{"formula": "V4O3F9", "sg": "P1", "xc": "r2SCAN+U", "E_above_hull [meV atom⁻¹]": 1, "theoretical density [g cm⁻³]": 3.50}
{"formula": "R-3 ZnPtF6(01-12) on P63/mmc MoS2(0001)", "xc": "r2SCAN+rVV10 with HSE06 band edges", "valence-band offset (ZnPtF6 minus MoS2) [eV]": -3.49, "conduction-band offset (ZnPtF6 minus MoS2) [eV]": -0.668}
{"formula": "FeMoO4F", "sg": "C2/c", "xc": "r2SCAN+U", "electron effective mass [m_e]": 5.90}
{"formula": "zinc-blende HgS", "experimental value": "volume = 25.05 Å³/atom (diffraction)", "xc": "AM05", "V/N [Å^3/atom]": 26.0}